First-principles data

formula; symmetry; case; method; result; lab value
rocksalt sodium iodide; -; -; DFT-PBEsol; "density 3.786 g/cm³; mean distance to the nearest neighbour 3.203 Å; lattice constant a 6.407 Å; mean distance from the Na site to its 6 nearest neighbours 3.203 Å"; density = 3.67 g/cm³ (undoped), a = 6.46 Å (300 K)
ZnK2Ge2O6; C2221; -; DFT (r2SCAN); volume 15.4 Å³ per atom; -
TcNiLi2O4; P2/m; element: Tc; PBEsol+U+V (U and V by linear response); largest moment of an atom by PBEsol+U+V 1.69 μB; -
FeTlCs2O4; C2221; -; DFT (r2SCAN); energy of formation -1.38 eV per atom; -
CoFe5P2; P1; -; DFT (r2SCAN); "density 7.36 g/cm³; cohesive energy 4.62 eV/atom; states at Fermi level 0.613 per eV per atom"; -
fcc calcium; -; -; DFT-PBE; volume 42.1 Å³ per atom; volume = 43.93 Å³/atom (298 K, diffraction)
Hf2CH; P3m1; -; BEEF-vdW; volume 12.7 Å³ per atom; -
Y2PS; P4/mmm; -; DFT-PBEsol; volume 21.2 Å³ per atom; -
MgCa2AsI3; P3m1; -; HSE06+D3; net moment 0.00 μB per atom; -
CrNaCs2Cl6; Fm-3m; -; DFT (LDA); "depth of absorption at 30.4 nm by TDDFT 115.5 nm; depth of absorption at 58.4 nm by TDDFT 9.9 nm; reflectance at 30.4 nm by TDDFT 0.33 %; reflectance at 58.4 nm by TDDFT 12.9 %; depth of absorption at 30.4 nm over that at 58.4 nm 11.7"; -
PbCdTe2; R3m; sheet, 1 layer; DFT (LDA); cleavage energy 0.22 J/m²; -
Hf2LuNaO6; R3; -; r2SCAN+rVV10; net moment 0.00 μB per atom; -
cubic Sn2K2O3; -; -; hybrid DFT (HSE06); calculated band gap 1.85 eV; -
magnesium aluminate spinel; -; under 1.5 GPa pressure; HSE06@PBE; calculated smallest direct gap 7.158 eV; -
hexagonal diamond tin; P63/mmc; -; DFT-PBEsol; "density 5.660 g/cm³; mean distance to the nearest neighbour 2.825 Å; lattice constant a 4.610 Å; lattice constant c 7.570 Å; mean distance from the Sn site to its 4 nearest neighbours 2.828 Å"; Sn (white tin, I41/amd): density = 7.3 g/cm³ (293 K)
D019 Cd3Mg; -; -; DFT (r2SCAN); net moment 0.00 μB per atom; -